Within r²SCAN+rVV10, SnTi3O [Cmcm] is found to have a D_calc of 6.29 g/cc, a decomposition energy ΔE_d (compound minus competing phases) of 57 meV/atom, a cohesion energy of 5.55 eV/atom and an electronic DOS g(E_F) of 0.68 per eV per atom.

Within AM05, CuLaO2 [P63/mmc] (remark: without LO-TO splitting) is found to have a highest phonon wavenumber at q = 0 (without LO–TO splitting) of 696 cm^-1. In experiments on CuLaO2 (3-layer polytype, R-3m), the highest zone-centre phonon is 652 cm⁻¹ (powder, Raman).

Hf2NbRh6Zn3 [Immm] (-2.25% uniaxial strain along [010]) was studied in r2SCAN, where its density of states within about 0.4 eV of the Fermi energy equals 0.413 states/eV per atom, its E_strained − E_unstrained equals 2.568 meV/atom and its tension-positive uniaxial stress equals -2.809 GPa.

Fluorine at an interstitial site in GaZn [Cmcm] was studied in r2SCAN, where its binding energy of a single interstitial F atom equals 2.28 eV, its partial atomic volume of a single added F atom equals 19.6 Å^3 and its change in total cell magnetisation on addition of one fluorine atom equals 0.00 μB.